Calculated properties

Compound, Symmetry, System, measured, Functional, Remark, Result
F5GeLi, "C2/c, #15", -, -, HSE06, -, calculated smallest direct gap 8.10 eV; calculated Eg^SOC 8.10 eV
As2Li4O7, "P-1, #2", -, -, HSE06, -, calculated smallest direct gap 6.04 eV; calculated Eg^SOC 6.00 eV
CaH4N2, "P21/c, #14", -, -, GW (G0W0 from r2SCAN), -, calculated smallest direct gap 5.80 eV; Z factor at the valence band edge 0.79; Z(CBM) 0.85
BaEr2O10Si3, "P21/m, #11", -, -, r2SCAN, 4f levels left out, calculated smallest direct gap 5.60 eV
ordered In0.5Ga0.5N, "Pmc21, #26", -, "In0.5Ga0.5N (alloy, wurtzite, P63mc): band gap = 1.75 eV (film, 295 K, optical absorption)", HSE06, -, calculated smallest direct gap 1.63 eV; calculated Eg^SOC 1.63 eV
Li4ScF7, F-43m, -, -, HSE06, -, calculated smallest direct gap 9.65 eV; calculated Eg^SOC 9.62 eV
GeHoNaO4, "Pnma, #62", -, -, HSE06, 4f levels left out, calculated smallest direct gap 5.65 eV
PdRbS4V, "I4/mcm, #140", -, -, HSE06, -, calculated smallest direct gap 2.31 eV; calculated Eg^SOC 2.19 eV
CrO7RbV2, "P2/c, #13", -, -, HSE06, -, calculated smallest direct gap 3.29 eV
Ba2F8Zn, "C2/m, #12", -, -, HSE06, -, calculated smallest direct gap 1.99 eV
Cd2EuP2, "P-3m1, #164", -, "band gap = 1.23 eV (4 K, infrared transmission edge)", B3LYP, -, calculated smallest direct gap 1.07 eV
NaMnCrCl6, P-31c, -, -, HSE06, -, calculated smallest direct gap 3.36 eV
Ho2O6U, "Immm, #71", -, -, HSE06, 4f levels left out, calculated smallest direct gap 3.16 eV; calculated Eg^SOC 2.94 eV; calculated lowest direct bandgap including spin-orbit interaction 3.05 eV
Pb3Se6SnSr2, "C2/m, #12", -, -, r2SCAN+rVV10, -, calculated smallest direct gap 0.95 eV; calculated Eg^SOC 0.74 eV
ordered Ba0.2Sr0.8O, "C2/m, #12", -, -, GW (G0W0 from r2SCAN), -, calculated smallest direct gap 5.17 eV; Z factor at the valence band edge 0.76; Z(CBM) 0.85; calculated Eg^SOC 5.08 eV; calculated lowest direct bandgap including spin-orbit interaction 5.13 eV
O15Sr5Ta4, "P-3m1, #164", -, "band gap = 4.75 eV (hexagonal, powder), band gap = 4.75 eV (powder)", HSE06, -, calculated smallest direct gap 4.52 eV; calculated Eg^SOC 4.39 eV; calculated lowest direct bandgap including spin-orbit interaction 4.42 eV
Br4F2K2Mo, "Fmmm, #69", -, -, HSE06, -, calculated smallest direct gap 1.89 eV
C26H16F8P2, "P-1, #2", -, -, HSE06, -, calculated smallest direct gap 4.14 eV; calculated Eg^SOC 4.05 eV
Am2O6S, "C2/c, #15", -, -, HSE06, -, calculated smallest direct gap 2.52 eV
Na2PaTaN4, P2/m, -, -, HSE06, -, calculated smallest direct gap 2.59 eV; calculated Eg^SOC 1.69 eV; calculated lowest direct bandgap including spin-orbit interaction 2.61 eV
Ge2O7Y2, "C2/m, #12", -, -, r2SCAN, -, calculated smallest direct gap 4.77 eV
I3PbTl, "Cmcm, #63", structure from r2SCAN with the rVV10 vdW correction, band gap = 2.3 eV, QSGW, -, calculated smallest direct gap 3.87 eV
GaSe2, "Pm, #6", -, -, HSE06, -, calculated smallest direct gap 0.88 eV; calculated Eg^SOC 0.81 eV
O4TiV, "Pm, #6", -, -, HSE06, -, calculated smallest direct gap 2.81 eV